Calculated properties

Ge₂Ni₃ (space group Pmma, no. 51)
functional: r2SCAN
a-axis resistivity at 300 K: 26 uOhm cm
300 K resistivity in the b direction: 16 uOhm cm
ρ (I ∥ c) at 300 K: 47 uOhm cm

B₃C₂Gd₂ (space group Cmmm, no. 65)
functional: PBEsol
a-axis resistivity at 300 K: 30 uOhm cm
300 K resistivity in the b direction: 30 uOhm cm
ρ (I ∥ c) at 300 K: 43 uOhm cm

BaPd₃Zn₂ (space group P6/mmm, no. 191)
functional: r2SCAN
a-axis resistivity at 300 K: 19 uOhm cm
ρ (I ∥ c) at 300 K: 5.0 uOhm cm

Cu₃Rh₂Zn₃ (space group Pmmm, no. 47)
functional: r2SCAN
a-axis resistivity at 300 K: 6.5 uOhm cm
300 K resistivity in the b direction: 7.3 uOhm cm
ρ (I ∥ c) at 300 K: 7.1 uOhm cm

ordered Zr₀.₇₅Ti₀.₂₅N (space group R-3m, no. 166)
functional: r2SCAN
a-axis resistivity at 300 K: 22 uOhm cm
ρ (I ∥ c) at 300 K: 21 uOhm cm

Sn₃Sr₂Zn (space group P6₃/mmc, no. 194)
functional: PBEsol + SOC
a-axis resistivity at 300 K: 74 uOhm cm
ρ (I ∥ c) at 300 K: 130 uOhm cm

Al₂GaV (space group I4/mmm, no. 139)
functional: r2SCAN
a-axis resistivity at 300 K: 17 uOhm cm
ρ (I ∥ c) at 300 K: 28 uOhm cm

Sn₂Y (space group Cmcm, no. 63)
functional: PBEsol + SOC
a-axis resistivity at 300 K: 23 uOhm cm
300 K resistivity in the b direction: 26 uOhm cm
ρ (I ∥ c) at 300 K: 16 uOhm cm

As₂BaPt (space group Cmcm, no. 63)
functional: PBEsol + SOC
a-axis resistivity at 300 K: 36 uOhm cm
300 K resistivity in the b direction: 110 uOhm cm
ρ (I ∥ c) at 300 K: 30 uOhm cm

As₂Ni₄Sc (space group P4₂/mnm, no. 136)
functional: r2SCAN
a-axis resistivity at 300 K: 54 uOhm cm
ρ (I ∥ c) at 300 K: 22 uOhm cm

Ca2Cu6P5 (space group I4/mmm)
functional: r2SCAN
a-axis resistivity at 300 K: 33 uOhm cm
ρ (I ∥ c) at 300 K: 58 uOhm cm
measured: resistivity 9 μΩ cm (roughly, at room temperature, by a four-probe method, on a polycrystal)